Task: estimate the HSE result for MgPd5 (space group Cmmm) (at 1.5 GPa).
Answer: theoretical band gap 0.00 eV

Task: estimate the r²SCAN result for AcCmZr2O7 (space group Imma).
Answer: electron density of states mass 0.62 m_e, effective density of conduction states at 300 K 1.2e+19 per cm³, distance to the next conduction band of its spin 0.45 eV, hole mass 8.2 m_e, hole density of states mass 12 m_e and effective density of valence states at 300 K 1.1e+21 per cm³

Q: What does r²SCAN give for orthorhombic dicalcium cuprate (space group Immm) (evaluated at temperature T = 600 K)?
A: The frequency below which heat is carried (50%) is 112 cm-1 and the frequency below which heat is carried (90%) is 292 cm-1.

Task: estimate the r²SCAN+rVV10 result for monoclinic Ba6RhBi2 (space group P21/c).
Answer: field gradient Vzz (Rh) 2.04 ×10²¹ V/m², field gradient's asymmetry (Rh) 0.63, field gradient Vzz (Bi) -11.7 ×10²¹ V/m², field gradient's asymmetry (Bi) 0.65, quadrupole coupling size (Bi) 119 MHz and highest NQR line (Bi) 19.1 MHz

Task: estimate the r²SCAN+rVV10 result for melt-quenched amorphous SiC0.442N0.481 (ρ = 2.590 g/cm³) (remark: a learned potential made the glass).
Answer: Cahill-Pohl minimum thermal conductivity at 300 K 1.5 W/(m K), Cahill-Pohl minimum thermal conductivity at high temperature 2.1 W/(m K), longitudinal speed of sound 9.41 km/s and transverse speed of sound 5.88 km/s

Task: estimate the r²SCAN result for tetragonal Ba2MnZn2As2O2 (space group I4/mmm) (biaxially strained by -0.5% in the (001) plane).
Answer: strain normal to the (001) plane 0.479 %

Task: estimate the HSE result for an As atom occupying a Sn lattice site in tetragonal In2SnS (space group I-42d) (sublattice concentration 1/8).
Answer: theoretical gap between filled and empty levels 0.000 eV

Task: estimate the HSE result for Ba2CuZnO4 (space group P4/mmm).
Answer: electronic permittivity 3.93, refractive index 1.98, birefringence 0.026, reflectance below the gap 0.109 and electronic polarisability 16.5 Å³ per formula unit

Q: What does r²SCAN give for orthorhombic Zr3N (001) (space group Cmme) (top layer 3 Zr, then Zr3N2)?
A: The work function is 3.57 eV.

Q: What does r²SCAN give for tetragonal BaMg2GaSi (space group I4mm)?
A: The plasma energy is 3.7 eV, the root mean square Fermi speed is 0.65 ×10⁶ m/s, the coupling weighted logarithmic mean phonon energy is 16 meV, the coupling weighted root mean square phonon energy is 20 meV, the lambda times mean square phonon energy is 110 meV² and the phonon energy below which half of lambda lies is 14 meV.

Q: What does r²SCAN give for L12-ordered CrPt3 (remark: the magnetic order is undecided)?
A: The largest atomic moment is 3.14 μB, the magnetisation is 0.00 T, the size of the spin polarisation at Fermi level is 0.00 % and the lead of parallel spins over the best other order is -3 meV per magnetic atom.
When it is measured, the ordered moment is 2.22 μB (for Cr, 300 K, ordered alloy) and the net moment is 0.63 μB/atom (from the magnetisation, on an annealed alloy).

Q: What does r²SCAN+rVV10 give for a dilute Rh solute in orthorhombic palladium diselenide (remark: it replaces Pd; with a chemical potential of -0.94 eV for the replaced atom)?
A: The heat of solution from its element is -0.89 eV.